DFT results

| crystal | space group | case | method | remark | result | experiment |
|---|---|---|---|---|---|---|
| monoclinic nickel diselenide (NiSe₂) | C2/m | +1.2% biaxial strain in the (001) plane | PBEsol+DMFT | - | electronic heat capacity coefficient γ 4.767 mJ/(mol K²) | unstrained NiSe2 (Pa-3): Sommerfeld coefficient 8.49 mJ/(mol K²) (by heat capacity) |
| hexagonal Ni1 P1 Y1 | P6₃/mmc | - | r2SCAN | - | isochoric heat capacity (50 K) 14.7 J/(mol K); isochoric heat capacity (100 K) 40.2 J/(mol K); isochoric heat capacity (200 K) 61.5 J/(mol K); isochoric heat capacity (298 K) 68.1 J/(mol K); isochoric heat capacity (600 K) 73.2 J/(mol K); isochoric heat capacity (1000 K) 74.1 J/(mol K) | - |
| rhombohedral Fe1 Hf2 Mn3 | R-3m | +1.5% biaxial strain in the (10-10) plane | PBEsol+DMFT | - | electronic heat capacity coefficient γ 51.168 mJ/(mol K²) | - |
| orthorhombic Co1 Hf1 Te2 | Cmce | - | r2SCAN+rVV10 | - | energy above hull 146 meV/atom; cohesive energy 4.76 eV/atom; states at Fermi level 0.22 per eV per atom; unenhanced Sommerfeld coefficient 2.08 mJ/(mol K²); density 8.50 g/cm³; formation energy with spin-orbit coupling -0.585 eV/atom | - |
| monoclinic calcium monoaluminate (CaAl₂O₄) | P2₁/m | element: Ca | a learned potential, harmonic, at constant volume, without any electrons' part, on a structure that the potential relaxed and DFT didn't | - | harmonic heat capacity at 298 K by a learned potential 118.3 J/(mol K) | CaAl2O4 (P21/c): heat capacity 118 J/(mol K) (powder, 298 K, adiabatic calorimetry) |
| Hf3VFe8 | R3m | - | r2SCAN | - | energy above hull 42 meV/atom; cohesive energy 5.27 eV/atom; states at Fermi level 0.68 per eV per atom; unenhanced Sommerfeld coefficient 19.3 mJ/(mol K²); density 10.16 g/cm³; formation energy with spin-orbit coupling -0.185 eV/atom | - |
| cubic Ca12 Pd1 Zn6 | Im-3 | - | r2SCAN | - | energy above hull 83 meV/atom; cohesive energy 2.16 eV/atom; states at Fermi level 0.83 per eV per atom; unenhanced Sommerfeld coefficient 37.2 mJ/(mol K²); density 2.90 g/cm³ | - |
| tetragonal Ag4 Y1 Zn2 | I4/mmm | - | r2SCAN | - | energy above hull 46 meV/atom; cohesive energy 2.83 eV/atom; states at Fermi level 0.48 per eV per atom; unenhanced Sommerfeld coefficient 7.98 mJ/(mol K²); density 8.55 g/cm³ | - |
| rhombohedral Cr1 Ge1 Mn2 S6 | R3 | - | r2SCAN | - | vibrational entropy (50 K) 18 J/(mol K); vibrational entropy (100 K) 74 J/(mol K); vibrational entropy (200 K) 192 J/(mol K); vibrational entropy (298 K) 278 J/(mol K); vibrational entropy (600 K) 444 J/(mol K); vibrational entropy (1000 K) 570 J/(mol K) | - |
| 2H-niobium(IV) sulfide (NbS2) | - | - | r2SCAN+rVV10 | - | isochoric heat capacity (50 K) 9.9 J/(mol K); isochoric heat capacity (100 K) 30.6 J/(mol K); isochoric heat capacity (200 K) 56.4 J/(mol K); isochoric heat capacity (298 K) 65.4 J/(mol K); isochoric heat capacity (600 K) 72.3 J/(mol K); isochoric heat capacity (1000 K) 73.8 J/(mol K) | - |
| tetragonal Ca2 Ga1 N1 Ru1 | P4/mmm | - | r2SCAN | - | energy above hull 105 meV/atom; cohesive energy 4.19 eV/atom; states at Fermi level 0.27 per eV per atom; unenhanced Sommerfeld coefficient 3.15 mJ/(mol K²); density 4.72 g/cm³ | - |
| orthorhombic B4 Mo1 U1 | Cmmm | - | r2SCAN | - | energy above hull 4 meV/atom; states at Fermi level 0.44 per eV per atom; unenhanced Sommerfeld coefficient 6.24 mJ/(mol K²); density 9.89 g/cm³; formation energy with spin-orbit coupling -0.598 eV/atom | - |
| pyrite iridium(IV) oxide (IrO2) | - | - | r2SCAN | - | lowest optical phonon at the zone centre (negative if imaginary) 184.5 cm⁻¹; mean linear thermal expansion coefficient at 300 K 3.912 10⁻⁶/K; mean Grüneisen parameter at 300 K 1.269; heat capacity at constant pressure at 300 K 53.64 J/(mol K); entropy at 298.15 K 46.11 J/(mol K) | IrO2 (P42/mnm): linear thermal expansion coefficient 1.7 10⁻⁶/K (along c, 300 K), heat capacity 57.3 J/(mol K) (298 K); IrO2 (tetragonal, P42/mnm): standard entropy 51 J/(mol K) (298 K) |
| cubic La1 Ru1 | Pm-3m | - | PBEsol+DMFT | - | electronic heat capacity coefficient γ 3.874 mJ/(mol K²) | - |
| orthorhombic Ge3 Ir2 Lu3 | Cmcm | - | r2SCAN | - | energy above hull 2 meV/atom; cohesive energy 5.84 eV/atom; states at Fermi level 0.34 per eV per atom; unenhanced Sommerfeld coefficient 6.48 mJ/(mol K²); density 12.29 g/cm³; formation energy with spin-orbit coupling -0.982 eV/atom | - |
| NiIr | R-3m | - | r2SCAN | - | energy above hull 42 meV/atom; cohesive energy 5.87 eV/atom; states at Fermi level 1.08 per eV per atom; unenhanced Sommerfeld coefficient 5.10 mJ/(mol K²); density 16.37 g/cm³; formation energy with spin-orbit coupling 0.007 eV/atom | - |
| tetragonal Cl1 H1 Rb2 | P4/mmm | - | PBEsol | - | mean linear thermal expansion coefficient at 300 K 41.59 10⁻⁶/K; mean Grüneisen parameter at 300 K 1.583; heat capacity at constant pressure at 300 K 96.92 J/(mol K); entropy at 298.15 K 167.36 J/(mol K) | - |
| ZnBeS2 | I-42d | - | r2SCAN | - | isochoric heat capacity (50 K) 13.6 J/(mol K); isochoric heat capacity (100 K) 36.0 J/(mol K); isochoric heat capacity (200 K) 67.2 J/(mol K); isochoric heat capacity (298 K) 81.6 J/(mol K); isochoric heat capacity (600 K) 94.4 J/(mol K); isochoric heat capacity (1000 K) 97.6 J/(mol K) | - |
| monoclinic Co3 Pt1 Ti4 | C2/m | - | PBEsol+DMFT | - | electronic heat capacity coefficient γ 34.576 mJ/(mol K²) | - |
| monoclinic Ag1 O4 Se1 | C2/c | - | r2SCAN | - | isochoric heat capacity (50 K) 30.0 J/(mol K); isochoric heat capacity (100 K) 57.6 J/(mol K); isochoric heat capacity (200 K) 91.8 J/(mol K); isochoric heat capacity (298 K) 112.2 J/(mol K); isochoric heat capacity (600 K) 136.8 J/(mol K); isochoric heat capacity (1000 K) 144.6 J/(mol K) | - |
| glassy As–Te–Se (31 at.% As, 50 at.% Te and 19 at.% Se) | - | - | r2SCAN+rVV10 | a learned potential made the glass | vibrational entropy at 300 K 5.62 k_B per atom; zero-point energy 21.1 meV/atom | - |
| tetragonal Ir5 Nb4 Zn1 | P4/mmm | - | r2SCAN | - | energy above hull 47 meV/atom; cohesive energy 6.82 eV/atom; states at Fermi level 0.71 per eV per atom; unenhanced Sommerfeld coefficient 16.7 mJ/(mol K²); density 15.06 g/cm³; formation energy with spin-orbit coupling -0.527 eV/atom | - |
| tetragonal Ge1 Ti8 | I4/mmm | - | PBEsol+DMFT | - | electronic heat capacity coefficient γ 36.765 mJ/(mol K²) | - |
| rhombohedral Co9 Hf1 Mg2 | R-3m | - | r2SCAN | - | energy above hull 52 meV/atom; cohesive energy 4.39 eV/atom; states at Fermi level 0.89 per eV per atom; unenhanced Sommerfeld coefficient 25.3 mJ/(mol K²); density 8.10 g/cm³; formation energy with spin-orbit coupling -0.034 eV/atom | - |